BaCaZn₂Sn₂ (Imm2, No. 44), under 1 GPa
functional: r2SCAN
lattice constant a: 4.605 Å
lattice constant b: 18.37 Å
lattice constant c: 7.956 Å
density: 5.384 g/cm³
mean distance to the nearest neighbour: 2.911 Å
shortest distance from Ba to its first shell of neighbours: 3.501 Å

zinc metasilicate (ZnSiO₃) (Pmma, No. 51)
functional: r²SCAN+rVV10
lattice constant a: 8.555 Å
lattice constant b: 2.874 Å
lattice constant c: 4.520 Å
density: 4.227 g/cm³
mean distance to the nearest neighbour: 1.695 Å
experiment: ZnSiO3 (amorphous): density = 3.86 g/cm³ (glass)

2H-CrS2 (P63/mmc)
functional: rVV10
lattice constant a: 3.082 Å
lattice constant c: 12.26 Å
density: 3.825 g/cm³
mean distance to the nearest neighbour: 2.312 Å
mean distance from S to its 3 nearest neighbours: 2.312 Å

NaBa₂O₆I (I4/mmm, No. 139)
functional: r2SCAN
lattice constant a: 5.894 Å
lattice constant c: 8.333 Å

Mo₁₀Si₅P (I422, No. 97)
functional: r2SCAN
lattice constant a: 9.617 Å
lattice constant c: 4.885 Å

HfZrVS6 (R3)
functional: r²SCAN+D3(BJ)
lattice constant a: 6.133 Å
lattice constant c: 17.30 Å

SbTaO₄ (Pnc2, No. 30)
functional: HSE06
lattice constant a: 5.406 Å
lattice constant b: 5.289 Å
lattice constant c: 5.678 Å
density: 7.502 g/cm³
mean distance to the nearest neighbour: 1.927 Å
mean distance from Sb to its 2 nearest neighbours: 2.023 Å
experiment: SbTaO4 (stibiotantalite, Pna21): density = 7.46 g/cm³

HfZr3Mo2Si4 (Amm2), -1% biaxial strain in the (001) plane
functional: r2SCAN
lattice constant a: 3.748 Å
lattice constant b: 9.384 Å
lattice constant c: 9.529 Å
density: 7.495 g/cm³
mean distance to the nearest neighbour: 2.543 Å
shortest distance from Si to its first shell of neighbours: 2.380 Å

K2Sn2S5 (C2/c), Cl substituting for S (site 1 of 3), 1 in 20
functional: r2SCAN
lattice constant a: 11.05 Å
lattice constant b: 7.774 Å
lattice constant c: 11.97 Å
mean distance from the doped site to its 2 nearest neighbours: 2.695 Å
change in volume per atom: 1.287 %

monoclinic zinc diarsenide
functional: r2SCAN
lattice constant a: 9.273 Å
lattice constant b: 7.690 Å
lattice constant c: 8.015 Å
experiment: a = 9.287, b = 7.691, c = 8.01 Å (X-ray diffraction, on the paper's own axes)

Sc₂Se₂Te (Immm, No. 71)
functional: r2SCAN
lattice constant a: 3.986 Å
lattice constant b: 5.376 Å
lattice constant c: 12.66 Å
density: 4.595 g/cm³
mean distance to the nearest neighbour: 2.742 Å
shortest distance from Sc to its first shell of neighbours: 2.700 Å

Mg₃RhAg (Cmcm, No. 63)
functional: r2SCAN
lattice constant a: 4.585 Å
lattice constant b: 16.33 Å
lattice constant c: 4.590 Å